Experimental results

| compound | conventional cell volume, experimental |
|---|---|
| La2B5H9C4O15 (Cc, Z = 4, 293 K, diffraction) | 1404 Å³, or 10.03 Å³ per atom |
| SeBr (Aea2, Z = 8, diffraction) | 503.7 Å³, or 31.48 Å³ per atom |
| Co2Ge3Te3 (trigonal, R-3, hexagonal axes, Z = 12) | 1990 Å³, or 20.73 Å³ per atom |
| Sr2YFe3O8 (P4/mmm, 14 atoms per cell, diffraction) | 175.3 Å³, or 12.52 Å³ per atom |
| Ag3SbS3 (pyrargyrite, R3c, hexagonal axes, 42 atoms per cell) | 918.1 Å³, or 21.86 Å³ per atom |
| KAg2Fe(VO4)2 (P-3, Z = 1, 293 K, powder X-ray diffraction) | 189 Å³, or 13.50 Å³ per atom |
| UMn2 (Fd-3m, 24 atoms per cell, diffraction) | 368.6 Å³, or 15.36 Å³ per atom |
| Cs2NaYBr6 (elpasolite (cubic K2NaAlF6 type), Fm-3m, 40 atoms per cell, powder X-ray diffraction) | 1443 Å³, or 36.08 Å³ per atom |
| Y10Al3Ru (P63/mmc, 28 atoms per cell, 293 K, diffraction) | 764 Å³, or 27.28 Å³ per atom |
| CoTiSn (C1_b half-Heusler, F-43m, Z = 4, 298 K) | 215.7 Å³, or 17.97 Å³ per atom |
| KCr5S8 (C2/m, 28 atoms per cell, diffraction) | 509.5 Å³, or 18.20 Å³ per atom |
| MnS (sphalerite, F-43m, Z = 4, 298 K, X-ray diffraction) | 176.7 Å³, or 22.08 Å³ per atom |
| Ta3AlC2 (P63/mmc, Z = 2) | 158.4 Å³, or 13.20 Å³ per atom |
| Nb3Ir (A15, Pm-3n, Z = 2) | 135.4 Å³, or 16.93 Å³ per atom |
| Ag2MoO4 (spinel type, Fd-3m, 56 atoms per cell) | 807.7 Å³, or 14.42 Å³ per atom |
| Mg2NF (tetragonal, I41/amd, 16 atoms per cell, powder X-ray diffraction) | 176 Å³, or 11.00 Å³ per atom |
| Cs2BaP2O7 (P21/c, 48 atoms per cell, 296 K, diffraction) | 889.9 Å³, or 18.54 Å³ per atom |
| UGeTe (I4/mmm, 12 atoms per cell) | 296.7 Å³, or 24.73 Å³ per atom |
| CsMn2P2 (I4/mmm, 10 atoms per cell, diffraction) | 238.7 Å³, or 23.87 Å³ per atom |
| Tl2Ge2S5 (C2/c, 72 atoms per cell, diffraction) | 1890 Å³, or 26.24 Å³ per atom |
| Sb2O3 (senarmontite, cubic, Fd-3m, 80 atoms per cell, 299 K) | 1387 Å³, or 17.34 Å³ per atom |
| Dy2S3 (Pnma, Z = 4, diffraction) | 428.1 Å³, or 21.40 Å³ per atom |
| K2Sn2O3 (R-3m, hexagonal axes, Z = 3, single crystal, single-crystal X-ray diffraction) | 446.8 Å³, or 21.28 Å³ per atom |
| Fe4MnSiB2 (alloy, I4/mcm, 32 atoms per cell, powder XRD) | 321.2 Å³, or 10.04 Å³ per atom |